Calculated properties

When RuTe2 (Pa-3) is calculated with PET-OMAD-S (machine-learned potential), the minimum optical phonon frequency ω_min at the Γ point (imaginary modes negative) is 91.30 cm⁻¹, the isotropically averaged linear thermal expansion coefficient (TEC) at 300 K is 7.405 10⁻⁶/K, the overall Grueneisen parameter (T = 300 K) is 1.390, the molar heat capacity at constant pressure and 300 K is 71.55 J/(mol K) and the 298.15 K entropy is 99.63 J/(mol K). Experimentally, it has a heat capacity of 72.42 J/(mol K) (powder, 298.15 K, adiabatic calorimetry) and a standard entropy of 94.95 J/(mol K) (powder, 298.15 K, adiabatic calorimetry).
We ran DFT (PBEsol) on hcp Y (at a pressure of 4 GPa) and found that its minimum optical phonon frequency ω_min at the Γ point (imaginary modes negative) is 86.84 cm⁻¹, its overall Grueneisen parameter (T = 300 K) is 0.455, its molar heat capacity at constant pressure and 300 K is 25.54 J/(mol K) and its 298.15 K entropy is 43.26 J/(mol K). As measured, Y (P63/mmc) at ambient pressure has a Grüneisen parameter of 1, a heat capacity of 26.5 J/(mol K) (293 K) and a standard entropy of 44.4 J/(mol K) (298.15 K, evaluated compilation).
When PbGeSeTe (R3m) is calculated with DFT (PBEsol), the minimum optical phonon frequency ω_min at the Γ point (imaginary modes negative) is 56.02 cm⁻¹, the isotropically averaged linear thermal expansion coefficient (TEC) at 300 K is 15.24 10⁻⁶/K, the overall Grueneisen parameter (T = 300 K) is 1.328, the molar heat capacity at constant pressure and 300 K is 99.80 J/(mol K) and the 298.15 K entropy is 192.40 J/(mol K).
When Fe2ZrSi2 (I4/mmm, No. 139) is calculated with DFT (PBEsol), the minimum optical phonon frequency ω_min at the Γ point (imaginary modes negative) is 161.7 cm⁻¹, the isotropically averaged linear thermal expansion coefficient (TEC) at 300 K is 6.896 10⁻⁶/K, the overall Grueneisen parameter (T = 300 K) is 1.538, the molar heat capacity at constant pressure and 300 K is 108.85 J/(mol K) and the 298.15 K entropy is 117.35 J/(mol K).